formula	symmetry	case	lab value	theory	remark	refr. index	birefringence
rock-salt cesium fluoride	Fm-3m, no. 225	single point on the r2SCAN geometry	refractive index = 1.478 (at 589.3 nm, immersion method)	PBEsol	on the structure from r²SCAN, of the electrons alone, at long wavelengths	1.54	0.000